Crystal  Symmetry  Case  Method  Remark  Highest zone-center phonon [cm-1]  measured
NaVSe2  R-3m, #166  -  r2SCAN meta-GGA  without LO-TO splitting  278  -
CdSnCl6  R-3  -  DFT (PBEsol)  without LO-TO splitting  304  -
GdAsSO2  Cm  -  SevenNet-l3i5 (machine-learned potential)  without LO-TO splitting  584  -
Rb6CaI8  R-3  -  r2SCAN+rVV10  without LO-TO splitting  172  -
AgInGa4S4Se4  P-42m, #111  shear strain of +2.25% between the [110] and [001] directions  r2SCAN meta-GGA  without LO-TO splitting  349  -
AgAsO2  C2, #5  -  r2SCAN meta-GGA  without LO-TO splitting  775  -
NiFeCo6  Cmmm, #65  -  MEAM (force field)  without LO-TO splitting  286  -
Au2ZnSiS4  I-4  -  WC  without LO-TO splitting  482  -
alpha-SnWO4  -  -  r2SCAN meta-GGA  without LO-TO splitting  974  highest zone-centre phonon = 778 cm⁻¹ (powder, micro-Raman spectroscopy)
MgPt3S8  R-3m, #166  -  r2SCAN+D3(BJ)  without LO-TO splitting  355  -
Ba2LaBiO6  C2/m, #12  under uniaxial strain of -1.5% in the [010] direction  HSE06 hybrid DFT  without LO-TO splitting  672  -
CsCl-type LaIn  Pm-3m  -  r2SCAN meta-GGA  without LO-TO splitting  99  -
Ti3MnFe2  P4/mmm, #123  -  PET-OMat-S (machine-learned potential)  without LO-TO splitting  357  -
Co2CuAl  I4/mmm, #139  -  r2SCAN meta-GGA  without LO-TO splitting  355  -
YHfZr2N  P4/mmm, #123  -  PET-MAD-S 1.6 (machine-learned potential)  without LO-TO splitting  469  -
FeRh2Al  P4/mmm, #123  -  PET-OMat-S (machine-learned potential)  without LO-TO splitting  331  -
SrZn5  P6/mmm, #191  lattice parameters set to SrPt5 values  HSE06 hybrid DFT  without LO-TO splitting  202  -
AgRhSnS4  Imma, #74  -  r2SCAN meta-GGA  without LO-TO splitting  381  -
HgC4N3H5Cl2  P21/m, #11  -  r2SCAN+rVV10  without LO-TO splitting  3528  -
TaIr3Al2  P63/mmc, #194  -  PET-OMAD-S (machine-learned potential)  without LO-TO splitting  380  -
Hf3Rh2Cu  P4/mmm, #123  -  r2SCAN meta-GGA  without LO-TO splitting  160  -
Al3P2As  Pmn21, #31  -  PET-OMAD-S (machine-learned potential)  without LO-TO splitting  446  -
Tl2PdF5  P4/mmm  -  r2SCAN meta-GGA  has imaginary modes; without LO-TO splitting  528  -
InSiTe2S  C2  -  HSE06+D3(BJ)  without LO-TO splitting  549  -
MgTiO3 perovskite  Pnma, #62  -  MACE-MPA-0 (machine-learned potential)  without LO-TO splitting  779  MgTiO3 (R-3): highest zone-centre phonon = 714 cm⁻¹ (powder, 293 K, Raman spectroscopy)
AgAuNiSn  P3m1, #156  -  HSEsol  without LO-TO splitting  252  -
ordered Sn0.125Ge0.125Si0.75  Pmm2, #25  under 4 GPa pressure  r2SCAN meta-GGA  without LO-TO splitting  509  -
CdAs2  P41212, #92  -  r2SCAN+rVV10  without LO-TO splitting  269  -
WAl2  Cmcm, #63  under 6 GPa pressure  r2SCAN meta-GGA  without LO-TO splitting  448  -
Pb3Nb2O8  R-3m, #166  -  DFT (PBEsol)  without LO-TO splitting  857  -
Ca2SiB2O7  P-421m, #113  -  r2SCAN meta-GGA  without LO-TO splitting  1214  -
PbS2  I4/mcm  on the lattice of PbSe2  r2SCAN meta-GGA  without LO-TO splitting  464  -